## rutile germanium dioxide (P42/mnm), +2% axial strain in the [110] direction
r2SCAN+D3(BJ) results
strain-induced change in total energy: 5.106 meV/atom
uniaxial tensile stress (negative in compression): 8.611 GPa

## C6CrK3N6 (P21/c)
r2SCAN results
conduction-band effective mass along a: 2.0 mₑ
electron effective mass along [010]: 5.5 mₑ
electron effective mass perpendicular to the ab plane: 5.8 mₑ

## NaO8Sb5 (P-1)
r2SCAN results
mean Na Bader volume: 9.2 Å3
mean Sb Bader volume: 22.3 Å3
mean O Bader volume: 15.2 Å3

## Ba2MgMo4O28P8 (P1)
HSE06 results
size of the largest magnetic moment inside any molybdenum atomic sphere: 2.32 μ_B

## C3HfTa2W (R3m)
MS0 results
calculated VBM–CBM gap: 0.0 eV

## film of La(111) on Ti-terminated Ti5Si3(10−11) (Mn5Si3 type)
r2SCAN+rVV10 results
ideal work of separation: 2.73 J m⁻²
min(W_sep, 2γ_metal): 1.70 J m⁻²
wetting angle θ: 0 deg
film–substrate separation: 2.00 Å

## NpO9Rb3U2 (P-3m1)
r2SCAN shifted to the HSE06 gap results
RI (long-wavelength limit): 2.00
ε_inf: 4.01
refractive index n (λ = 589 nm): 2.05
birefringence in the long-wavelength limit: 0.019
birefringence Δn at 589 nm: 0.020
Abbe number (νd): 31

## Bi2S2Te (R3m), point defect S_Te, under the most favorable growth conditions for the defect
r2SCAN+rVV10 with HSE06 band edges results
defect formation energy at the valence band maximum (q = +2): 0.13 eV
defect formation energy at the valence band maximum (q = 0): 0.07 eV

## Ga17N18Zn (Cm), point defect V_N^0, N-rich
r2SCAN results
E_form: -0.7 eV

## C6H12MnO14P2 (P-1)
r2SCAN+U+rVV10 results
local magnetic moment on Mn: 4.23 μ_B

## aluminum monosulfide (P63/mmc)
LDA results
remark: without LO-TO splitting
highest-frequency Γ mode without LO–TO splitting: 500 cm^-1

## BeO2Zn (I-42d)
r2SCAN results
remark: signs depend on the cell's orientation
EO coefficient r63: 1.23 pm/V
EO coefficient r41: 1.14 pm/V

## chalcopyrite silver indium sulfide (I-42d)
OFR2 results
atomic volume: 24 Å³ per atom
measured: volume 24.16 Å³/atom (diffraction)

## InCrO2 (R-3m)
PBEsol+DMFT results
largest long-lived d-shell local moment in the paramagnetic state: 2.913 μ_B
largest instantaneous d-electron local moment: 3.060 μ_B

## Mg2OSe (Pmmn), F on O's site
r2SCAN with HSE06 band edges results
(0/+1) donor level above the valence band: 3.55 eV
donor ionization energy (0/+1): 0.02 eV

## film of CuAu(101) on HfO2(101) (tetragonal zirconia structure)
r2SCAN+rVV10 results
film–substrate separation: 1.99 Å